DFT results

r²SCAN, Reuss's bound at 300 K predicts that CrSmTeO6 (P-31c, No. 163) has a bulk modulus in the Reuss approximation at T = 300 K from the r2SCAN meta-GGA of 150.9 GPa.

r²SCAN, Reuss's bound at 300 K gives YB4 (P4/mbm, No. 127) a bulk modulus in the Reuss approximation at T = 300 K from the r2SCAN meta-GGA of 175.7 GPa. In experiments on it, the bulk modulus is 185 GPa (powder, high-pressure X-ray diffraction).